First-principles data

## chromyl fluoride (P-421m)
the Bethe-Salpeter equation (on r2SCAN's bands) results
BSE-calculated electron–hole binding energy of the lowest-lying spin-singlet exciton: 3.963 eV
first bright exciton energy above S_1: 981 meV
total oscillator strength of the lowest bright exciton: 0.12 per nm³
ΔE_ST: 722.3 meV

## K2HgI4 (P21)
r2SCAN+rVV10 results
shear modulus μ: 6 GPa
modulus of elasticity in tension: 15 GPa

## Cd2SeTe (R3m)
PBEsol results
remark: doubtful: the gap is so narrow that the bands may be crossed or inverted
calculated minimum vertical band gap: 0.064 eV

## Ge, doped with 10^20.15 cm⁻³ Ga, grown at 700 °C
VASP (PBEsol with hybrid band edges) results
base-10 logarithm of the hole concentration per cm³: 20.15
acceptor ionization energy: 0.00817 eV
compensating charge density (log10 of the value in cm⁻³): 13.09
decimal logarithm of the solubility in atoms per cubic centimetre: 20.49
dopant supersaturation: -0.217 eV

## Sr3Pd2Bi2S (R-3m)
r2SCAN results
ρ: 6.62 g/cm³
energy relative to competing phases: 59 meV/atom
atomization energy per atom: 3.82 eV per atom
density of states at the Fermi energy: 0.49 per eV per atom

## CdAlBO4 (I-4)
r2SCAN results
energy relative to competing phases: 15 meV/atom

## (PHI3)(PO2I2) (P1)
optB86b-vdW results
formation energy from the elements: -0.46 eV per atom

## MgZnO2 (P-6m2), (0001)-plane biaxial strain: -3%
optB88-vdW results
V/N: 11.1 A^3/atom

## MgAlGe (Pnma)
r2SCAN results
formation energy from the elements: -0.08 eV per atom

## cubic potassium perchlorate
HSE06 results
calculated smallest direct band-gap energy E_g,dir: 7.22 eV
experiment: KClO4 (Pnma): band gap 6.0 eV (approximate value)

## RbHTeO3 (P1)
PBEsol results
total magnetic moment per atom: 0.00 μB per atom

## NbWSTe3 (P3m1), arsenic-on-tellurium substitution (site 3 of 3), 1 of 12 replaced
r2SCAN+rVV10 results
substitutional energy: 0.58 eV

## LiAgBr2 (Pmn21)
HSE06 results
calculated band gap: 3.47 eV

## KNaTe2 (P63/mmc)
r2SCAN+rVV10, averaged at 300 K results
mean hole effective mass m_h*: 1.07 m_e

## HgIn (R-3m)
PBE results
total magnetic moment per atom: 0.00 μB per atom

## LuFe4Al8 (I4/mmm)
PBEsol+DMFT at 600 K with a fixed double counting results
share of the density of states projected onto magnetic ions at the poorer gap edge in dynamical mean-field theory (0 if there is no gap or a wide band sets it): 0.0 %

## ZrW2TiSi4 (Pm)
SevenNet-l3i5 (machine-learned potential) results
V/N: 15.1 A^3/atom

## D1a WNi4(110) slab, 8.0 Å thick film
vdW-DF results
calculated band gap: 0.00 eV

## rhodium monoarsenide (P213)
PBE results
V/N: 15.5 A^3/atom
experiment: RhAs (Pnma): volume 15.09 Å³/atom (diffraction)

## SrAl2Se4 (Cccm)
r2SCAN+rVV10 results
ρ: 4.09 g/cm³
energy relative to competing phases: -74 meV/atom
atomization energy per atom: 4.36 eV per atom

## LuBi2O4I (P4/mmm)
HSE06 results
calculated smallest direct band-gap energy E_g,dir: 2.89 eV

## Ca2Mn2CoAs3 (Cmcm)
r2SCAN results
maximum atomic magnetic moment μ_max: 4.03 μ_B
spontaneous magnetization: 0.00 T
abs(P(E_F)): 0.0 %
energy of the lowest non-ferromagnetic order relative to the ferromagnetic state: -316 meV per magnetic atom

## Li3Au (Fm-3m), uniaxial strain ∥ [001]: +3%, transverse dimensions constant
PBEsol results
uniaxial tensile stress (negative in compression): 1.101 GPa

## ZnTa2O6 (P-31m)
r2SCAN results
ρ: 8.34 g/cm³
atomization energy per atom: 6.52 eV per atom